Computed values

TlNbO₃ (thallium niobate) (space group R3m) was studied in HSE06 hybrid DFT (remark: without LO-TO splitting), where its highest zone-center phonon frequency equals 647 cm⁻¹.
Within r2SCAN meta-GGA, hexagonal VBaSe₃ (remark: has imaginary modes; without LO-TO splitting) is found to have a highest zone-center phonon frequency of 327 cm⁻¹.
Ga₃AgBa (space group I4mm) was studied in DFT (PBEsol) (remark: without LO-TO splitting), where its highest zone-center phonon frequency equals 173 cm⁻¹.
Within r2SCAN+D3(BJ), SnCu₂Br₆ (space group R-3) (at 8 GPa) (remark: without LO-TO splitting) is found to have a highest zone-center phonon frequency of 232 cm⁻¹.
Within r2SCAN meta-GGA, β-gallium oxide (remark: without LO-TO splitting) is found to have a highest zone-center phonon frequency of 761 cm⁻¹. Experimentally, it has a highest zone-centre phonon of 766.7 cm⁻¹ (monoclinic beta, single crystal, 300 K, Raman scattering).
ordered PbSn₀.₅Ge₀.₅P₂ (space group I-4) was studied in optB88-vdW (remark: without LO-TO splitting), where its highest zone-center phonon frequency equals 326 cm⁻¹.
Within r2SCAN meta-GGA, Ru₇Ta (space group P-6m2) (remark: without LO-TO splitting) is found to have a highest zone-center phonon frequency of 229 cm⁻¹.
kotulskite (PdTe) (space group P63/mmc) (-1.2% uniaxial strain along [1-100]) was studied in DFT (PBEsol) (remark: without LO-TO splitting), where its highest zone-center phonon frequency equals 184 cm⁻¹.
Within DFT (PBEsol), Na2LaBiSe4 (space group P2/m) (remark: without LO-TO splitting) is found to have a highest zone-center phonon frequency of 177 cm⁻¹.
Within PET-MAD-S 1.6 (machine-learned potential), Rh₆AlSi₄ (space group P-6m2) (remark: without LO-TO splitting) is found to have a highest zone-center phonon frequency of 446 cm⁻¹.
Within r2SCAN meta-GGA, ZrTaP₃O₁₂ (space group R3c) (remark: without LO-TO splitting) is found to have a highest zone-center phonon frequency of 1289 cm⁻¹.
Within DFT (PBE), beta-lead fluoride (remark: without LO-TO splitting) is found to have a highest zone-center phonon frequency of 236 cm⁻¹. As measured, it has a highest zone-centre phonon of 257 cm⁻¹ (300 K, Raman scattering).